DFT results

We ran r2SCAN on orthorhombic Tl2PbCu(NO2)6 in Fmmm, #69 and found that its Tl rms displacement from equilibrium along a, ⟨u_a²⟩^(1/2), at 298 K is 0.221 Å, its rms displacement of Tl along the b axis at 298 K is 0.189 Å, its rms displacement of Tl along c at 298 K is 0.207 Å, its Pb rms displacement from equilibrium along a, ⟨u_a²⟩^(1/2), at 298 K is 0.112 Å, its rms displacement of Pb along the b axis at 298 K is 0.114 Å and its rms displacement of Pb along c at 298 K is 0.119 Å.
When rhombohedral GeSbTe3 in R3m, #160 is calculated with r2SCAN, the electron–phonon coupling constant λ is 0.55, the share of the total EPC constant due to the three lowest-frequency phonon branches is 43 %, the T_c is 0.74 K, the anisotropic T_c is 0.82 K, the McMillan superconducting critical temperature is 0.88 K and the Allen–Dynes T_c is 0.91 K.
We ran r2SCAN on calcium titanate-type MgAl2O4 and found that its modulus of rigidity is 134 GPa, its modulus of elasticity is 334 GPa, its Poisson's ratio is 0.24, its volumetric mass density is 3.96 g/cm^3, its incompressibility K is 218 GPa and its universal anisotropic index is 0.77. Experimentally, MgAl2O4 (Cmcm) has a bulk modulus of 219 GPa (powder, synchrotron X-ray diffraction in a diamond anvil cell). Experimentally, MgAl2O4 (spinel, Fd-3m) has a shear modulus of 110 GPa (298 K), a Young's modulus of 238 GPa (ceramic, 5% porosity), a Poisson's ratio of 0.26 (polycrystal, 293 K) and a density of 3.57 g/cm³ (polycrystal, Raytran spinel).
We ran PBEsol+U on P substituting for O in Mg2VO4 in Fd-3m (1 in 16) and found that its mean density of states in a window of roughly ±0.4 eV centred on E_F is 0.169 states/eV per atom, its spin polarisation in the vicinity of the Fermi level is 71.37 %, its net spin magnetisation per cell is 3 Bohr magnetons and its maximum site-projected spin moment is 1.332 Bohr magnetons.
When ZrNb2V9 in R-3m is calculated with r2SCAN, the L* (CIELAB colour) is 82, the CIELAB a* (+ red, − green) is -1, the CIE 1976 b* coordinate is 1 and the metric chroma C*_ab is 2.
When CuGaGeTe4 in I-4 is calculated with r2SCAN+rVV10, the volume per atom is 28.9 Å³ per atom.
We ran r2SCAN+U on monoclinic Fe4OF7 in P21, #4 and found that its largest magnetic moment from the spin density integrated over an atomic sphere is 3.82 Bohr magnetons and its energy by which the best altermagnetic configuration is favored over the best non-altermagnetic one is -2.6 meV per magnetic atom.
We ran r2SCAN on monoclinic YWN3 in C2/c, #15 and found that its elastic constant C11 is 117 GPa, its elastic constant C12 is 42.7 GPa, its elastic constant C13 is 67.3 GPa, its elastic constant C22 is 94.0 GPa, its elastic constant C23 is 44.5 GPa and its elastic constant C33 is 263 GPa.
When a-Zr0.9P0.1O2.05/Ge is calculated with r2SCAN (remark: a learned potential made the glass; this method failed its lab check), the ρ (insulator) is 4.773 g/cm^3 and the ε_∞ of the gate dielectric is 4.103.
When orthorhombic SrPtCd in Pnma, #62 is calculated with r2SCAN (remark: metallic, and in good metals electrons carry most of the heat), the bulk modulus divided by modulus of rigidity is 2.59, the v_l is 3.35 km s⁻¹, the shear sound velocity is 1.69 km s⁻¹, the average sound speed v_avg is 1.89 km s⁻¹, the Debye temperature is 195 K and the minimum lattice thermal conductivity is 0.45 W/(m K).
We ran r2SCAN+rVV10 on αII-VO(PO4) (at T = 300 K) and found that its median free path ℓ of the phonons that carry heat is 12 nm, its median speed of heat-carrying phonons is 3.2 km s⁻¹ and its median heat-carrier lifetime is 4.0 ps.
When tetragonal PtS in P42/m, #84 is calculated with r2SCAN, the Froehlich coupling parameter of the electron polaron is 0.076, the conduction-band polaron binding energy is 1.5 meV, the effective mass of the electron polaron is 0.72 m0 and the average LO phonon energy is 20 meV.
We ran r2SCAN on orthorhombic DyWB4 in Pbam, #55 and found that its mean vibrational wavenumber of the Dy sublattice is 142 cm^-1, its mean vibrational wavenumber of the W sublattice is 185 cm^-1 and its mean vibrational wavenumber of the B sublattice is 616 cm^-1.
When tetragonal Hf3RuZn2 in P4/mmm, #123 is calculated with r2SCAN, the computed band-gap energy is 0.00 eV.
When tetragonal CeRhSi3 in I4mm, #107 is calculated with r2SCAN, the ε_2 at 0.5 eV excluding the intraband (Drude) term is 61, the ε_2 at 0.75 eV excluding the intraband (Drude) term is 41, the ε_2 at 1 eV excluding the intraband (Drude) term is 31, the ε_2 at 1.25 eV excluding the intraband (Drude) term is 34, the ε_2 at 1.5 eV excluding the intraband (Drude) term is 30 and the ε_2 at 2 eV excluding the intraband (Drude) term is 24.
When orthorhombic MnAl6 in Cmcm, #63 (ε_[001] = -2.25%, uniaxial) is calculated with PBEsol, the volume per atom is 14.9 Å³ per atom.